Simulation summary

Crystal	Space group	Case	Method	Remark	Result	observed
trigonal ZrTaSnS6	P3m1	-	HSE06+D3(BJ)	-	lowest optical phonon frequency at Γ (imaginary shown as negative) 29.41 cm⁻¹	-
cubic YVO3	Pm-3m	-	DFT-r2SCAN	doubtful; without LO-TO splitting	top zone-centre optical mode 725 cm⁻¹	-
WC on diamond(001)	-	-	DFT-r2SCAN	-	interfacial energy σ 4.80 J/m2	-
tetragonal Ag2BeSiSe4	I-4	n-type carriers	r²SCAN + SOC	-	S (900 K, doping 1e+18 cm⁻³) -424 μV K⁻¹; S (900 K, doping 1e+19 cm⁻³) -235 μV K⁻¹; S (900 K, doping 1e+20 cm⁻³) -106 μV K⁻¹	-
Bi2(SeO4)(TeO3)2	C2/c	-	DFT-HSE06	-	calculated E_g^dir 4.97 eV; calculated band gap with SOC 4.50 eV; calculated lowest direct bandgap including spin-orbit interaction 4.58 eV	-
monoclinic C8H10N2	P21/c	4 GPa	rVV10	-	volume per atom 7.3 Å³/atom	C8H10N2 (P21/c) at ambient pressure: volume 9.35 Å³/atom (295 K, diffraction)
CsSi(P2O7)F	P21	F vacancy, in the growth that favours it most	r²SCAN with HSE06 band edges	-	ΔH_f (E_F = E_VBM + E_g/2) 1.18 eV	-
VMoIrSi	F-43m	-	DFT-r2SCAN	-	density of electronic states at ε_F 0.24 per eV per atom	-
monoclinic Y2AgIn2	C2/m	-	DFT-r2SCAN	-	volume per atom 25.6 Å³/atom	-
monoclinic Lu2Br5	P21/m	+1.5% uniaxial deformation along [010]	HISS	-	calculated band gap 0.00 eV	-
orthorhombic YbNiC2	Amm2	-	DFT-r2SCAN	-	G-modulus 96.1 GPa; Young's modulus of elasticity 235 GPa; Poisson's ratio σ 0.22; theoretical density 8.91 g cm⁻³; modulus of hydrostatic compression 131 GPa; Ranganathan–Ostoja-Starzewski anisotropy index 0.57	-
monoclinic K2Cr2O7	C2/c	-	DFT-r2SCAN	-	abs(C_Q) for Cr 12.0 MHz; max. NQR freq. (Cr) 6.07 MHz	-
TlNiUS3	Cmcm	-	DFT-r2SCAN	-	Tl 6s PDOS at E_F (states/eV/Tl atom) 0.001; Tl 6p PDOS at E_F (states/eV/Tl atom) 0.018; Ni 3d PDOS at E_F (states/eV/Ni atom) 0.39; U 6d PDOS at E_F (states/eV/U atom) 0.073; U 5f PDOS at E_F (states/eV/U atom) 0.91; S 3p PDOS at E_F (states/eV/S atom) 0.057	-
wittichenite-type Cu3SbS3	-	-	DFT-r2SCAN	-	m_e*[001] 0.53 m₀; electron effective mass m_e* along the a direction 0.81 m₀; electron effective mass m_e* along the b direction 1.9 m₀	-
Tl2Cr2O7	P-1	-	r²SCAN + SOC	-	valence-band spin-splitting energy 0.00 meV; valence-band spin-splitting coefficient α 0.00 eV Å; spin-splitting energy ΔE (CB) 0.00 meV; spin-splitting parameter α of the conduction band 0.00 eV Å	-
monoclinic Li2CaNpF8	C2	-	r²SCAN+U	-	mean net atomic charge of Li from Bader analysis 0.92 e; mean net atomic charge of Ca from Bader analysis 1.70 e; mean net atomic charge of Np from Bader analysis 2.86 e; mean net atomic charge of F from Bader analysis -0.80 e	-